First-principles data

- tetragonal Ga$_{10}$PdLa$_2$ (I4/mmm): r2SCAN cell volume per atom 19.5 Å³ per atom
- rhombohedral MgPb$_4$S$_5$ (R$\bar{3}$m), at a pressure of 1 GPa: HISS cell volume per atom 24.2 Å³ per atom
- monoclinic Cd$_2$CuTl$_3$F$_9$ (C2/m): r2SCAN cell volume per atom 16.0 Å³ per atom
- orthorhombic Sn$_2$Pd$_8$Mn (Immm): r2SCAN cell volume per atom 16.4 Å³ per atom
- ZnAu2GeS2Se2 (C2): r2SCAN cell volume per atom 24.1 Å³ per atom
- rhombohedral KNCO (R3m): MACE-MPA-0 (machine-learned potential) cell volume per atom 20.3 Å³ per atom
- trigonal LuNaTe$_2$ (P$\bar{3}$m1): r2SCAN cell volume per atom 30.9 Å³ per atom
- tetragonal CoLaGe$_3$ (I4mm): r2SCAN cell volume per atom 18.5 Å³ per atom; vs expt.: volume = 18.67 Å³/atom (diffraction)
- MgBeZn2S4 (R3m): r2SCAN cell volume per atom 19.0 Å³ per atom
- cubic Sn$_3$SrCl$_8$ (Pm$\bar{3}$m): r²SCAN+rVV10 cell volume per atom 27.2 Å³ per atom
- Ca3Cu2Zn2P4 (P-3m1): r²SCAN+rVV10 cell volume per atom 18.4 Å³ per atom; vs expt.: volume = 18.71 Å³/atom (diffraction)
- monoclinic MoGeAs (C2/m): r2SCAN cell volume per atom 16.9 Å³ per atom